Computed values

We ran PBEsol on zinc blende CdS (at 8 GPa) and found that its atomic volume is 22.3 A^3/atom. Experiment gives CdS (F-43m) at ambient pressure a volume of 24.81 Å³/atom (diffraction).
When hexagonal CaThAu2Sb2 (P-6m2) is calculated with r2SCAN, the atomic volume is 26.9 A^3/atom.
When alpha-Pt2Si (at 1.5 GPa) is calculated with PBEsol, the atomic volume is 15.2 A^3/atom. As measured, Pt2Si (I4/mmm) at ambient pressure has a volume of 15.49 Å³/atom (diffraction).
When monoclinic TlFe(SO4)2 (C2/m) is calculated with r2SCAN+U, the atomic volume is 15.4 A^3/atom.